DFT results

According to r²SCAN, TiNbCN (space group P4/mmm) has an entropy at 298.15 K of 67.40 J/(mol K).

According to GGA-PBEsol, LiNaS (space group P4/nmm) has an entropy at 298.15 K of 78.03 J/(mol K).

According to r²SCAN, Mg3N2 (magnesium nitride) (space group P63/mmc) has an entropy at 298.15 K of 78.60 J/(mol K). As measured, Mg3N2 (cubic, Ia-3) has a standard entropy of 88 J/(mol K).

According to PET-OMAD-S (machine-learned potential), TaVB4 (space group P6/mmm) has an entropy at 298.15 K of 82.26 J/(mol K).

According to GGA-PBEsol, CaCu2Ga3 (space group P6/mmm) has an entropy at 298.15 K of 221.70 J/(mol K).

According to GGA-PBEsol, BaS (barium sulphide) (space group P63/mmc) has an entropy at 298.15 K of 77.90 J/(mol K). In the lab, BaS (Fm-3m) shows a standard entropy of 78.2 J/(mol K) (298.15 K, evaluated compilation).

According to PET-OMAD-S (machine-learned potential), BiTaTi2 (space group P4/mmm) has an entropy at 298.15 K of 144.88 J/(mol K).

At the GGA-PBEsol level, Al2Ru (space group I4/mmm) shows an entropy at 298.15 K of 65.67 J/(mol K).

At the PET-OMAD-S (machine-learned potential) level, MoPt (space group P4/mmm) shows an entropy at 298.15 K of 69.98 J/(mol K).

According to GGA-PBEsol, Au2Y (space group I4/mmm) has an entropy at 298.15 K of 136.35 J/(mol K).

According to GGA-PBEsol, Al2As2InSb (space group P3m1) has an entropy at 298.15 K of 201.90 J/(mol K).

According to GGA-PBEsol, Mg2N2Sr (space group P-3m1) has an entropy at 298.15 K of 100.15 J/(mol K).

According to r²SCAN, T2-Al2C2Mg has an entropy at 298.15 K of 68.45 J/(mol K).

At the PET-OMAD-S (machine-learned potential) level, BaAg2Te2 (space group I4/mmm) shows an entropy at 298.15 K of 258.95 J/(mol K).

At the GGA-PBEsol level, IrRuSc2 (space group P4/mmm) shows an entropy at 298.15 K of 123.60 J/(mol K).

According to PET-OMAD-S (machine-learned potential), Sr2STe (space group R-3m) has an entropy at 298.15 K of 159.96 J/(mol K).